Computed values

Crystal; Space group; Case; Theory; Remark; Result; expt.
double perovskite Ba2CoMoO6; -; -; PBEsol; -; "DOS near E_F (about ±0.4 eV) 0.338 states/eV per atom; near-E_F spin polarization -83.09 %; largest single-site spin moment (m_max) 2.598 μB"; ordered moment 2 μB (for Co, 4 K, neutron diffraction)
Ag2In; P-6m2; tin replacing indium (site 1 of 3), 1 in 16; HSE06; doubtful; DOS near E_F (about ±0.4 eV) 0.224 states/eV per atom; -
VWPt6; P-6m2; zinc replacing platinum (site 2 of 2), 1 in 18; HSE06; -; "DOS near E_F (about ±0.4 eV) 0.388 states/eV per atom; near-E_F spin polarization 7.19 %; total spin magnetic moment of the cell 5.829 μB; largest single-site spin moment (m_max) 1.955 μB"; -
CdI2-type ZrTe2; -; sodium replacing zirconium, 1 in 9; rVV10; -; DOS near E_F (about ±0.4 eV) 0.401 states/eV per atom; -
Ti2Zr3S4Se6; P3m1; -; LDA; -; DOS near E_F (about ±0.4 eV) 0.324 states/eV per atom; -
NbVReMoB4; Amm2; +1% biaxial strain in the (100) plane; vdW-DF-cx; -; DOS near E_F (about ±0.4 eV) 0.455 states/eV per atom; -
Y3MoO6; R-3; +2% biaxial strain in the (10-10) plane; PBEsol; doubtful: a missing or small moment may come from starting with too little spin, or none; "DOS near E_F (about ±0.4 eV) 0.596 states/eV per atom; strain energy 6.390 meV/atom; mean in-plane stress (negative in compression) 4.027 GPa"; -
InNiF6; R-3; Cd substituting for In, 1 in 4; PBEsol; -; "DOS near E_F (about ±0.4 eV) 0.237 states/eV per atom; near-E_F spin polarization 88.27 %; total spin magnetic moment of the cell 3 μB; largest single-site spin moment (m_max) 0.760 μB"; -
NiZnAs; F-43m; neutral Ni-on-As antisite, 24-atom cell; HSE06; -; DOS near E_F (about ±0.4 eV) 0.374 states/eV per atom; -
Pd6AuAg; P4/mmm; neutral Pd vacancy (next to 4 Ag and 8 Pd), 32-atom cell; PBEsol; -; DOS near E_F (about ±0.4 eV) 1.220 states/eV per atom; -
V7Ni6; R-3m; iron replacing vanadium (6-fold site), 1 in 28; r2SCAN; -; DOS near E_F (about ±0.4 eV) 1.169 states/eV per atom; -
La3Pd2O7; I4/mmm; -; HSE06; -; DOS near E_F (about ±0.4 eV) 0.112 states/eV per atom; -
PuPd2Si2; I4/mmm; +2.4% biaxial strain in the (110) plane, other dimensions held; PBEsol; -; "DOS near E_F (about ±0.4 eV) 1.745 states/eV per atom; mean in-plane stress (negative in compression) 7.000 GPa"; -
Ni6AuZn5; P2/m; -; rMS-RPBEl; -; DOS near E_F (about ±0.4 eV) 0.458 states/eV per atom; -
ScRhNiZn; F-43m; iron replacing nickel, 1 in 8; PBEsol; -; DOS near E_F (about ±0.4 eV) 0.452 states/eV per atom; -
Ca3Pd2As4; C2/m; neutral arsenic vacancy (next to 2 As and 1 Pd), 36-atom cell; rev-vdW-DF2; -; DOS near E_F (about ±0.4 eV) 0.344 states/eV per atom; -
ZrB12; Fm-3m; +1.2% biaxial strain in the (111) plane; HSE06; -; "DOS near E_F (about ±0.4 eV) 0.087 states/eV per atom; strain energy 4.473 meV/atom; mean in-plane stress (negative in compression) 7.599 GPa"; -
La6CN2O3; C2/m; -; HSE06; -; DOS near E_F (about ±0.4 eV) 0.205 states/eV per atom; -
Hf3Ge2; P4/mbm; Ru substituting for Hf (6-fold site), 1 in 18; PBEsol; -; DOS near E_F (about ±0.4 eV) 0.609 states/eV per atom; -
Pt2Ta2SSe7; P3m1; -; HSE06+D3(BJ); -; DOS near E_F (about ±0.4 eV) 0.248 states/eV per atom; -
Ti3Cu2AgS8; R-3m; -; N12; -; "DOS near E_F (about ±0.4 eV) 0.399 states/eV per atom; mixing enthalpy with respect to R-3m Ti3Cu3S8 and R-3m Ti3Ag3S8 3.191 meV/atom"; -
HfRhAl; Pnma; tin replacing aluminum, 1 in 8; r²SCAN+SOC; -; DOS near E_F (about ±0.4 eV) 0.480 states/eV per atom; -
PdSbF6; Fm-3m; -; PBEsol; -; DOS near E_F (about ±0.4 eV) 0.375 states/eV per atom; -
SnGe3Si10; R3m; -; optB88-vdW; -; DOS near E_F (about ±0.4 eV) 0.090 states/eV per atom; -
Co4IrPtPd2Si4; I-42m; -; r2SCAN; -; "DOS near E_F (about ±0.4 eV) 0.695 states/eV per atom; mixing enthalpy with respect to P-4m2 Co2PtPdSi2 and P-4m2 Co2IrPdSi2 -1.394 meV/atom"; -
RuPdAs; F-43m; neutral arsenic self-interstitial, 48-atom cell; MS0; -; DOS near E_F (about ±0.4 eV) 0.356 states/eV per atom; -
InB4P5; Imm2; cadmium replacing indium, 1 in 5; r2SCAN; -; DOS near E_F (about ±0.4 eV) 0.085 states/eV per atom; -
PtPd2Cu9; P4/mmm; -3% uniaxial strain along [100]; r²SCAN-L; -; DOS near E_F (about ±0.4 eV) 0.402 states/eV per atom; -
Ir3B2; Fdd2; neutral boron vacancy, 30-atom cell; MS0; -; DOS near E_F (about ±0.4 eV) 0.657 states/eV per atom; -
NbSn4S8Se2; P3m1; +4.5% shear strain between [11-20] and [0001]; r²SCAN+rVV10; -; "DOS near E_F (about ±0.4 eV) 0.154 states/eV per atom; strain energy 1.506 meV/atom; shearing stress 0.460 GPa"; -
ZrAuGaSn; Pmmm; -; r²SCAN+D3(BJ); -; DOS near E_F (about ±0.4 eV) 0.409 states/eV per atom; -
Ag4PtAu; P-3m1; 1 + 1 superlattice; HSE06; -; DOS near E_F (about ±0.4 eV) 0.250 states/eV per atom; -